Computed values

Formula & Space group & Functional & Result & lab value \\
\hline
AcAsO₂Ti & Cmcm & r2SCAN meta-GGA & lightness in the CIE L*a*b* color space 64; colour parameter a* 2; CIELAB yellow-blue coordinate b* -7; chroma C* 7 & - \\
rock-salt iron(II) oxide & - & PBE+U & ΔH_f -1.46 eV per atom & formation enthalpy = -272 kJ/mol (powder, tabulated thermochemical value) \\